First-principles data

C<sub>13</sub>H<sub>10</sub>N<sub>4</sub>Te<sub>5</sub> (space group C2), +0.75% biaxial strain in the (010) plane by r²SCAN+D3(BJ) => atomic volume 14.8 Å3/atom
Li5Ti4TaNb4SiO25 (space group P1), no spin by r2SCAN => atomic volume 11.8 Å3/atom
Ac2 Mg1 Mn1 S6 (space group P2<sub>1</sub>/c) by r2SCAN => atomic volume 22.2 Å3/atom
Ag2 Cu1 F6 Zn1 (space group P2<sub>1</sub>/c) by r2SCAN => atomic volume 12.4 Å3/atom
Ti3V3C2N4 (space group P3m1) by optPBE-vdW => atomic volume 9.4 Å3/atom
PtTeS (space group C2/m) by r²SCAN+rVV10 => atomic volume 21.6 Å3/atom
Ag2 Ge1 Hg1 Se2 Te2 (space group C2) by PET-OMAD-S (machine-learned potential) => atomic volume 28.5 Å3/atom
Bi2 Hg1 S4 (space group C2/m) by r²SCAN+rVV10 => atomic volume 28.6 Å3/atom
Bi1 In1 Rb1 (space group P4/nmm) by r²SCAN+rVV10 => atomic volume 39.5 Å3/atom
C4 Cr2 Mo1 W1 (space group R-3m) by r2SCAN => atomic volume 9.4 Å3/atom
F6 In1 Mn1 (space group P-1) by r²SCAN+U => atomic volume 13.5 Å3/atom
Al4 Fe3 Ru1 (space group P4/mmm) by PBEsol => atomic volume 12.0 Å3/atom
K1 N1 O2 Zr2 (space group P6<sub>3</sub>mc) by r2SCAN => atomic volume 13.5 Å3/atom
scandium oxysulfide (Sc<sub>2</sub>O<sub>2</sub>S) (space group P-3m1), -1.5% uniaxial strain along [0001] by LAK => atomic volume 13.8 Å3/atom; vs lab value: unstrained Sc2O2S (P63/mmc): volume 13.43 Å³/atom (diffraction)
B2 Li2 Se5 (space group C2/c) by r2SCAN => atomic volume 18.6 Å3/atom; vs lab value: volume 18.25 Å³/atom (diffraction)
Al2 Cu1 Y1 Zn1 (space group I4mm) by r²SCAN+SOC => atomic volume 17.6 Å3/atom
Ge4 La2 Mn1 Pd3 (space group P-4m2) by r2SCAN => atomic volume 19.6 Å3/atom
K1 Rb1 S1 (space group F-43m) by LDA => atomic volume 33.4 Å3/atom
Cl6 Cs1 I1 (space group R-3m) by PET-MAD-S 1.6+D3(BJ) (machine-learned potential) => atomic volume 31.5 Å3/atom
RhMo2Te4 (space group P-1) by r²SCAN+rVV10 => atomic volume 27.0 Å3/atom
Br6 Ce1 K1 Tl2 (space group P2<sub>1</sub>/c) by r²SCAN+U => atomic volume 37.5 Å3/atom
As1 Ba1 Li1 (space group P-6m2) by r²SCAN+D3(BJ) => atomic volume 26.8 Å3/atom
Mg1 N1 Ni2 Pd1 (space group P4/mmm) by r2SCAN => atomic volume 11.6 Å3/atom
Zr4AlC2Sb (space group P-6m2) by PBEsol => atomic volume 17.2 Å3/atom
Cl1 Te1 Y1 (space group Pnma) by r²SCAN+rVV10 => atomic volume 31.5 Å3/atom
C<sub>16</sub>H<sub>30</sub>CrO<sub>4</sub>P<sub>2</sub> (space group P-1) by r²SCAN+rVV10 => atomic volume 8.9 Å3/atom
Cd1 Pd1 Ti6 (space group Pm-3) by HSE06 => atomic volume 16.7 Å3/atom
As2 Ba2 Mn1 O2 Zn2 (space group I4/mmm), spins alternating (101) planes by PBEsol => atomic volume 18.5 Å3/atom
Sr2SnPbSi (space group Pm) by HSE06 => atomic volume 31.5 Å3/atom
SmPt2Si2 (space group P4/nmm) by r2SCAN => atomic volume 17.5 Å3/atom
Hf2 Ni2 Ti3 (space group C2/m) by r2SCAN => atomic volume 16.7 Å3/atom
beta-tantalum (space group P4<sub>2</sub>/mnm) by r2SCAN => atomic volume 18.4 Å3/atom; vs lab value: Ta (P-421m): volume 18.41 Å³/atom (diffraction)